r2SCAN+rVV10 run on CuBaBr4 (space group I-4m2) finished: ΔE_hull = 124 meV atom⁻¹, cohesion energy = 3.41 eV per atom, ρ_calc = 4.01 g/cm3
r2SCAN+rVV10 run on InZn2Ca6 (space group Immm) finished: ρ_calc = 2.90 g/cm3, decomposition energy ΔE_d (compound minus competing phases) = 19 meV atom⁻¹, cohesion energy = 2.40 eV per atom, DOS(E_F) = 0.59 per eV per atom
r2SCAN+rVV10 run on C3H8CaNO7P (space group P21) finished: E_f = -1.29 eV per atom
HSE06+SOC run on ordered Ba0.5Ca0.5AgP (space group P-3m1), conduction electrons finished: Seebeck coefficient at 900 K and a carrier concentration of 1e+18 cm⁻³ = 97 uV/K, Seebeck coefficient at 900 K and a carrier concentration of 1e+19 cm⁻³ = -343 uV/K, Seebeck coefficient at 900 K and a carrier concentration of 1e+20 cm⁻³ = -305 uV/K, Seebeck coefficient at 900 K and a carrier concentration of 1e+21 cm⁻³ = -129 uV/K
r²SCAN run on ZnCoLa4 (space group P21/m) finished: E_f = -0.08 eV per atom
r2SCAN with HSE06 band edges run on Ruddlesden-Popper distrontium titanate, vacant Ti site finished: number of unpaired electrons in the +3 charge state = 1, number of unpaired electrons in the +2 charge state = 0.00, number of unpaired electrons in the +1 charge state = 1, number of unpaired electrons in the 0 charge state = 0.00, number of unpaired electrons in the -3 charge state = 1, number of unpaired electrons in the -4 charge state = 0.00
r2SCAN+rVV10 run on P42/mnm MgF2(100) on P-3m1 CaMg2Bi2(10-11) finished: ideal work of separation (W_sep) = 0.62 J/m^2, minimum interfacial distance = 2.00 Å, interface dipole = 0.25 eV
r2SCAN with HSE06 band edges run on Li2B6O9F2 (space group Cc), interstitial O finished: number of unpaired electrons in the +1 charge state = 1, number of unpaired electrons in the 0 charge state = 0.00, number of unpaired electrons in the -1 charge state = 1, number of unpaired electrons in the -2 charge state = 0.00
r2SCAN+U, at the ground state's structure run on GdNa2KI6 (space group R3) finished: estimated depth of the Ce³⁺ 5d level below the conduction band edge = 0.71 eV
HSE06 run on Co3(C4O4)2(OH)2 (space group C2/m) finished: high-frequency dielectric constant ε_∞ = 2.78, refraction index = 1.67, birefringence = 0.143, electronic zero-frequency reflectivity R(0) = 0.062, α_el = 29.1 Å³ per formula unit
r²SCAN run on Zn5Cu (space group P-62m) finished: shortest Cu–Zn bond length = 2.61 Å, nearest-neighbour Zn–Zn distance = 2.64 Å
r²SCAN run on LiHF2 (space group R-3m), (10-14) surface, ending in F over LiH, from the bulk band edges finished: E_vac − E_VBM = 9.92 eV
r²SCAN run on TiYGe4 (space group Amm2) finished: mean Bader charge on yttrium atoms = 1.60 e, mean Bader charge on titanium atoms = 1.33 e, mean Bader charge on germanium atoms = -0.73 e
r²SCAN run on RhIr7 (space group Fm-3m) finished: free-carrier plasma frequency = 9.69 eV, rms electron group velocity at E_F = 7.40 ×10⁵ m/s, interconnect figure of merit ρλ = 4.08 ×10⁻¹⁶ Ω m²
r2SCAN+D3(BJ) run on Zr2HfS2Te3Se (space group Cm), Cm order with 38% unlike pairs finished: atomic volume = 27.3 A^3/atom
r2SCAN+rVV10 run on anticotunnite dirubidium sulfide finished: vibrational free energy F_vib at T = 50 K = 16 meV atom⁻¹, vibrational free energy F_vib at T = 100 K = 8 meV atom⁻¹, vibrational free energy F_vib at T = 200 K = -24 meV atom⁻¹, vibrational free energy F_vib at T = 298 K = -68 meV atom⁻¹, vibrational free energy F_vib at T = 600 K = -246 meV atom⁻¹, vibrational free energy F_vib at T = 1000 K = -542 meV atom⁻¹
r²SCAN run on zinc pyrovanadate (Zn2V2O7) (space group P-1) finished: elastic stiffness constant C11 = 172 GPa, elastic stiffness constant C12 = 95.4 GPa, elastic stiffness constant C13 = 84.1 GPa, elastic stiffness constant C22 = 169 GPa, elastic stiffness constant C23 = 90.2 GPa, elastic stiffness constant C33 = 154 GPa
r²SCAN run on Fe2Mn (space group Fmmm), +1.6% biaxial strain in the (001) plane finished: theoretical VBM–CBM gap = 0.00 eV
r²SCAN run on Ga6Ca5 (space group Cmmm) finished: resistivity–mean free path product along the worst axis = 52.7 ×10⁻¹⁶ Ω m²
PBEsol run on HfAl12 (space group Fm-3m) finished: atomic volume = 24.3 A^3/atom
r²SCAN run on BaBePO4F (space group Cc), at 600 K finished: phonon thermal conductivity in the a direction inside one 100 nm grain = 1.1 W/m·K, intragrain lattice thermal conductivity along b for a grain size of 100 nm = 1.0 W/m·K, κ_L ∥ c (within one 100 nm grain) = 1.6 W/m·K
vdW-DF3-opt1 run on Al8NiSc2 (space group P4/mmm), Zr at the Sc position, 1 in 8 finished: substitution energy E_sub = -0.02 eV
r²SCAN run on Au4Pd15Mn (space group P4/mmm) finished: resistivity–mean free path product along the worst axis = 10.7 ×10⁻¹⁶ Ω m², spin polarization of the current = 28 %
r2SCAN+U shifted to the HSE06 gap run on α-Sr2VO4 (space group I4/mmm) finished: long-wavelength index of refraction = 2.07, high-frequency dielectric constant ε_∞ = 4.27, index of refraction at 589 nm = 2.13, Δn(λ → ∞) = 0.107, 589 nm birefringence = 0.119, lowest photon energy with direct absorption coefficient α_dir ≥ 1 μm⁻¹ = 4.43 eV; vs lab value: electronic permittivity 5.83 (polycrystal, 280 K, Lorentz fit to infrared reflectivity)